First-principles data

r²SCAN+U gives Ba2NbWO6 [#225] a maximum integrated spin magnetization within an atomic sphere of 1.33 μB.
r²SCAN predicts that NiPd5Se [P4/mmm] has a maximum integrated spin magnetization within an atomic sphere of 1.40 μB.
r²SCAN+rVV10 gives In2NbCl6 [P21/c] a maximum integrated spin magnetization within an atomic sphere of 0.61 μB and a stabilization energy of the best altermagnetic state over the best competing magnetic state of -6.1 meV per magnetic atom.
r²SCAN+U predicts that Li7Ni5O12 [C2] has a maximum integrated spin magnetization within an atomic sphere of 1.66 μB.
r²SCAN predicts that Mn [#213] has a maximum integrated spin magnetization within an atomic sphere of 3.76 μB, an average spin splitting in the highest 1 eV of occupied states of 0.035 eV, an average spin splitting in the lowest 1 eV of unoccupied states of 0.029 eV, a max. current spin polarization P_max of 29 % and a stabilization energy of the best altermagnetic state over the best competing magnetic state of 16 meV per magnetic atom. When Mn (α (A12), I-43m) is measured, the ordered moment is 0.5 μB (for Mn, 24g1 site).
r²SCAN gives La3FeAl3Ge2 [#189] a maximum integrated spin magnetization within an atomic sphere of 2.53 μB.
r²SCAN+rVV10 gives C8H2Mn2O6 [#148] a maximum integrated spin magnetization within an atomic sphere of 4.05 μB.
r²SCAN+U+rVV10 gives MoBr2Cl [Pmmn] a maximum integrated spin magnetization within an atomic sphere of 2.12 μB, an average spin splitting in the highest 1 eV of occupied states of 0.019 eV, an average spin splitting in the lowest 1 eV of unoccupied states of 0.040 eV and a stabilization energy of the best altermagnetic state over the best competing magnetic state of 0.3 meV per magnetic atom.
r²SCAN+U predicts that Sr2FeScO5 [#36] has a maximum integrated spin magnetization within an atomic sphere of 3.72 μB and a stabilization energy of the best altermagnetic state over the best competing magnetic state of -87 meV per magnetic atom.
r²SCAN+U gives SrAg2FeF8 [#10] a maximum integrated spin magnetization within an atomic sphere of 4.08 μB.
r²SCAN+U predicts that CeV3(BO3)4 [#155] has a maximum integrated spin magnetization within an atomic sphere of 1.55 μB.
r²SCAN+U+rVV10 predicts that CsBiCo2Cl8 [#148] has a maximum integrated spin magnetization within an atomic sphere of 2.55 μB.
r²SCAN predicts that Eu2Pt3Si5 [#72] has a maximum integrated spin magnetization within an atomic sphere of 6.67 μB and a stabilization energy of the best altermagnetic state over the best competing magnetic state of -7.4 meV per magnetic atom.
r²SCAN+U predicts that alpha-CrPO4 has a maximum integrated spin magnetization within an atomic sphere of 2.44 μB and a stabilization energy of the best altermagnetic state over the best competing magnetic state of -2.6 meV per magnetic atom. In the lab, CrPO4 (Cmcm) shows an ordered moment of 2.55 μB (for Cr, 5 K, powder neutron diffraction).
r²SCAN+U gives Li7Fe5O12 [#5] a maximum integrated spin magnetization within an atomic sphere of 3.96 μB.
r²SCAN+rVV10 gives Cs3Ba2NpS6 [#12] a maximum integrated spin magnetization within an atomic sphere of 2.40 μB.
r²SCAN+U gives Zn2MnWO6 [P21/c] a maximum integrated spin magnetization within an atomic sphere of 4.12 μB and a stabilization energy of the best altermagnetic state over the best competing magnetic state of -2.5 meV per magnetic atom.
r²SCAN+rVV10 gives Tl3Sc3PaSe8 [#166] a maximum integrated spin magnetization within an atomic sphere of 0.93 μB.
r²SCAN+U predicts that Co3(P2O7)2 [#14] has a maximum integrated spin magnetization within an atomic sphere of 3.04 μB, an average spin splitting in the highest 1 eV of occupied states of 0.012 eV, an average spin splitting in the lowest 1 eV of unoccupied states of 0.003 eV and a stabilization energy of the best altermagnetic state over the best competing magnetic state of 4.1 meV per magnetic atom.
r²SCAN predicts that MgMn4Rh5 [P4/mmm] has a maximum integrated spin magnetization within an atomic sphere of 3.74 μB.
r²SCAN+rVV10 predicts that C15H13Br2MnN3 [#2] has a maximum integrated spin magnetization within an atomic sphere of 4.22 μB.
r²SCAN gives Sc2MnCuC [#123] a maximum integrated spin magnetization within an atomic sphere of 2.82 μB.
r²SCAN predicts that YMn3Ge2 [#12] has a maximum integrated spin magnetization within an atomic sphere of 3.55 μB.
r²SCAN+U gives Cu2CoTi3(PO4)6 [P1] a maximum integrated spin magnetization within an atomic sphere of 2.61 μB.